Calculated properties

When Zr4Zn2In5 (P2/m) is calculated with r2SCAN (remark: metallic, and in good metals electrons carry most of the heat), the bulk-to-shear modulus ratio is 1.67, the longitudinal sound velocity is 4.77 km s⁻¹, the transverse wave speed c<sub>T</sub> is 2.75 km s⁻¹, the mean sound velocity v<sub>m</sub> is 3.05 km s⁻¹, the Debye temperature θ<sub>D</sub> is 330 K and the lower limit of lattice thermal conductivity is 0.75 W/(m·K).

We ran r2SCAN on Au1 Na3 O1 (Pm-3m, #221) (+1% equibiaxial strain in (001)) and found that its volume per atom is 18.9 Å³ per atom.

When Mo2 Ni1 Pt1 Ti8 (I4/mmm, #139) is calculated with PBEsol+DMFT, the calculated bandgap energy is 0.00 eV.

When Al1 Li2 Ni3 O6 (C2, #5) is calculated with r2SCAN, the ρ<sub>calc</sub> is 5.10 g cm⁻³, the energy relative to competing phases is 8 meV/atom and the cohesive energy of the solid is 5.04 eV atom⁻¹.

We ran HSE06 on Ba1 O3 Sr2 (P-3m1, #164) and found that its calculated minimum direct energy gap is 4.15 eV and its calculated band gap with SOC is 4.11 eV.

When Ag1 Ca2 Sb1 (Fm-3m, #225) is calculated with r2SCAN+rVV10, the ε′(633 nm) is 2.1 and the imaginary relative permittivity (2nk) at 633 nm is 10.

We ran r2SCAN on Na1 Sn1 Sr1 Tl1 (F-43m, #216) and found that its energy separation ΔE to the next valence band is 0.37 eV.

When Ca1 Sc4 Se5 (C2/m, #12) is calculated with r2SCAN, the formation enthalpy is -1.89 eV atom⁻¹.

We ran r2SCAN on CoSn-type NiIn and found that its Ni 3d partial density of states at the Fermi level per eV per Ni atom is 0.48, its In 5s partial density of states at the Fermi level per eV per In atom is 0.030 and its In 5p partial density of states at the Fermi level per eV per In atom is 0.30.

When YGeS (P4/nmm) is calculated with r2SCAN, the DOS(E<sub>F</sub>) is 0.30 per eV per atom.

When Mn1 Na2 O8 S2 (C2/c, #15) is calculated with r2SCAN+U shifted to the HSE06 gap, the direct optical absorption onset E<sub>onset</sub> at 1 μm⁻¹ is 6.56 eV, the calculated absorption onset relative to the band gap is 0.48 eV, the direct optical absorption onset E<sub>onset</sub> at 10 μm⁻¹ is 7.74 eV, the α at 589 nm (direct transitions only) is 0.00 per μm and the photovoltaic efficiency limit of a 0.5 μm film from direct optical transitions is 0.0 %.

We ran r2SCAN+rVV10 on Ba3Te2S (Immm) and found that its 5p orbital population per Ba atom (occupied states) is 6.0, its occupied Ba 5p band center relative to the valence band maximum is -12.47 eV, its 5s orbital population per Te atom (occupied states) is 1.8, its occupied Te 5s band center relative to the valence band maximum is -9.29 eV, its 5p orbital population per Te atom (occupied states) is 5.4 and its occupied Te 5p band center relative to the valence band maximum is -0.99 eV.

We ran PBEsol on CaIn2O4 (Cmcm) and found that its conduction-band effective mass is 0.24 m_e.

We ran r2SCAN on Au6 Ba1 Sn4 (P-6, #174) and found that its ε<sub>2</sub> at 0.5 eV excluding the intraband (Drude) term is 120, its ε<sub>2</sub> at 0.75 eV excluding the intraband (Drude) term is 77, its ε<sub>2</sub> at 1 eV excluding the intraband (Drude) term is 63, its ε<sub>2</sub> at 1.25 eV excluding the intraband (Drude) term is 45, its ε<sub>2</sub> at 1.5 eV excluding the intraband (Drude) term is 33 and its ε<sub>2</sub> at 2 eV excluding the intraband (Drude) term is 19.

When Br1 O1 Pa1 (C2/m, #12) is calculated with r2SCAN+rVV10, the 6d orbital population per Pa atom (occupied states) is 1.8, the occupied Pa 6d band center relative to the valence band maximum is -4.99 eV, the 5f orbital population per Pa atom (occupied states) is 1.8, the occupied Pa 5f band center relative to the valence band maximum is -1.43 eV, the 2p orbital population per O atom (occupied states) is 4.5 and the occupied O 2p band center relative to the valence band maximum is -6.52 eV.

When Nb1 O1 (Pm-3m, #221) (uniaxial strain ∥ [111]: +1%) is calculated with PET-OMat-S (machine-learned potential), the volume per atom is 12.9 Å³ per atom. Experimentally, unstrained Nb1 O1 (Pm-3m) has a volume of 12.44 Å³/atom (diffraction).